Simulation summary

We ran r2SCAN on CaMgBe2H8 [P-3] and found that its energy above hull (E_hull) is 5 meV/atom, its atomization energy per atom is 2.82 eV per atom and its density is 1.35 g/cm³.
When Zr₄AuZn₅ [#12] is calculated with r2SCAN, the ωp is 3.05 eV, the √⟨v_F²⟩ is 3.47 ×10⁵ m/s, the resistivity–mean free path product (ρλ) is 19.4 ×10⁻¹⁶ Ω m², the plasma frequency along the direction where it is lowest is 2.28 eV, the highest plasma frequency ωp in any direction is 3.38 eV and the product of resistivity and electron mean free path along the most favourable axis is 15.6 ×10⁻¹⁶ Ω m².
We ran r2SCAN + SOC on holes in AgCd2GaTe4 [I-42m] (remark: The undoped crystal's own electrons and holes change the coefficient by 10 μV/K or more up to 10¹⁸ per cm³ at 900 K, and the second set's often at heavier doping and lower temperature too. Those values hang on the gap, and on giving electrons and holes the same relaxation time. r2SCAN usually makes a gap too narrow. HSE06 gives these bands a gap of 1.18 eV) and found that its Seebeck coefficient α for a doping density of 1e+18/cm³ at 900 K is 529 μV K⁻¹, its Seebeck coefficient α for a doping density of 1e+19/cm³ at 900 K is 425 μV K⁻¹, its Seebeck coefficient α for a doping density of 1e+20/cm³ at 900 K is 238 μV K⁻¹ and its Seebeck coefficient α for a doping density of 1e+21/cm³ at 900 K is 91 μV K⁻¹.
When interstitial As in CaMg2As2 [P-3m1] is calculated with r2SCAN with HSE06 band edges (remark: further charges may be stable), the ZPL (e⁻ capture at q = +1) is 1.09 eV, the relaxation energy for electron capture in charge state +1 is 0.38 eV, the average vibrational quantum for electron capture by a centre of charge +1 is 25 meV, the Huang–Rhys factor S (lower bound, electron capture, q = +1) is 15.2, the classical nonradiative multiphonon (NMP) barrier for electron capture in charge state +1 is 0.33 eV and the emission peak energy for radiative electron capture in charge state +1 is 0.71 eV.
We ran r2SCAN on yttrium oxyborate (Y₃BO₆) [#36] and found that its B/G is 2.08, its longitudinal speed of sound is 6.90 km s⁻¹, its transverse acoustic velocity is 3.74 km s⁻¹, its average acoustic velocity is 4.17 km s⁻¹, its Debye temperature θD is 540 K and its lower limit of lattice thermal conductivity is 1.5 W/(m·K).
We ran HSE06 on Ba₂LaRuO₆ [#148] (ε_[0001] = +1%, uniaxial) (remark: not the ground state) and found that its cell volume per atom is 15.6 Å³/atom. In the lab, unstrained Ba2LaRuO6 (P-1) shows a volume of 15.59 Å³/atom (diffraction).
When the cubic ruthenium aluminide (110)/tin selenide (100) (Pnma) interface is calculated with r2SCAN+rVV10, the minimum distance across the interface d_min is 2.54 Å and the interface dipole is 0.959 eV.
When GeTcO₄ [#13] is calculated with HSE06, the theoretical electronic band gap is 2.88 eV.
We ran PBEsol on zirconia (ZrO₂) [#29] and found that its lowest q = 0 optical phonon frequency ν_opt (minus sign if imaginary) is 124.6 cm⁻¹, its average high-frequency dielectric constant is 5.524 and its n_avg (long-wavelength limit, mean over directions) is 2.350. In experiments on ZrO2 (phase not stated), the electronic permittivity is 4.84 and the refractive index is 2.05 (at 525 nm, approximate, for 500-550 nm).
When Pb₄Te₃S [#123] is calculated with r2SCAN+rVV10, the electron effective mass m* is 0.20 m_e.
We ran r2SCAN + SOC on Kurrol's salt (sodium metaphosphate) [#14] and found that its hole-band spin splitting is 0.00 meV, its valence-band linear Rashba/Dresselhaus spin-splitting coefficient is 0.00 eV Å, its SOC-induced conduction-band spin splitting is 0.00 meV and its coefficient α of the linear-in-k spin splitting in the conduction band is 0.00 eV Å.
When MgBe₃S₂Te₂ [#160] is calculated with PBEsol, the theoretical Eg^dir is 0.832 eV.
When lead metaniobate (PbNb₂O₆) [#12] is calculated with HSE06, the E_f is -2.44 eV per atom.
When KInCl₃ [#147] is calculated with r2SCAN+rVV10, the E_f is -1.76 eV per atom.
We ran r2SCAN+rVV10 on Ca₂MnSb₂ [#36] and found that its magnitude of ms(Mn) with SOC is 4.18 μ_B.
When amorphous 34.7TiO₂·15.6Nb₂O₅·27.7ZrO₂·22SiO₂ is calculated with r2SCAN+rVV10 (remark: a learned potential made the glass), the harmonic cV at 100 K is 0.209 J/(g K), the harmonic cV at 150 K is 0.328 J/(g K), the harmonic cV at 200 K is 0.423 J/(g K), the harmonic cV at 250 K is 0.495 J/(g K), the harmonic cV at 300 K is 0.550 J/(g K) and the harmonic cV at 400 K is 0.624 J/(g K).
We ran r2SCAN+rVV10 on the tetragonal Si₃Ge(112) [diamond structure (110)]/rhombohedral magnesium titanate (011̄2) interface and found that its ideal work of separation is 1.31 J m-2, its minimum distance across the interface d_min is 1.69 Å and its interface dipole is 1.67 eV.
When CrSnO₄ [#14] (at T = 300 K) is calculated with r2SCAN+U, the κL along a in a single 100 nm grain is 8.7 W/(m·K), the single-grain lattice thermal conductivity κl (b axis, 100 nm grain) is 8.5 W/(m·K) and the lattice thermal conductivity along the c axis within a single 100 nm grain is 10 W/(m·K).
When zinc tin phosphide (ZnSnP₂) [#115] is calculated with r2SCAN, the largest longitudinal piezoelectric stress constant is 0.01 C/m², the longitudinal piezoelectric d constant maximised over direction is 0.1 pC/N, the largest shear component of the piezoelectric strain tensor is 0.4 pC/N, the absolute value of the hydrostatic piezoelectric charge coefficient is 0.0 pC/N, the maximum longitudinal piezoelectric voltage coefficient is 1.0 mV m/N and the largest squared electromechanical coupling coefficient for thickness vibration is 0.0 %.
We ran PBEsol+SOC on Cr₅Au₃ [#123] (remark: doubtful: the run may have ended in a false, metastable or unconverged electronic or spin state) and found that its total magnetic moment per atom is 0.38 μB/atom.
When Li₄DyEr₃S₈ [#166] is calculated with r2SCAN, the in-plane (ab) hole effective mass is 2.1 m_e and the c-axis hole effective mass is 0.45 m_e.
We ran PBEsol on MgSn₃C₄N₈ [#166] and found that its Debye temperature from elastic wave velocities is 347.6 K.
When MgZr₂Ir₅B₂ [#127] is calculated with r2SCAN, the ωp is 3.40 eV, the √⟨v_F²⟩ is 4.98 ×10⁵ m/s, the resistivity–mean free path product (ρλ) is 22.5 ×10⁻¹⁶ Ω m², the plasma frequency along the direction where it is lowest is 0.92 eV, the highest plasma frequency ωp in any direction is 5.74 eV and the product of resistivity and electron mean free path along the most favourable axis is 8.06 ×10⁻¹⁶ Ω m².
We ran HSEsol on VWRhPt [Pmmm] (+4.5% shear strain between [100] and [001]) and found that its lowest q = 0 optical phonon frequency ν_opt (minus sign if imaginary) is 110.7 cm⁻¹.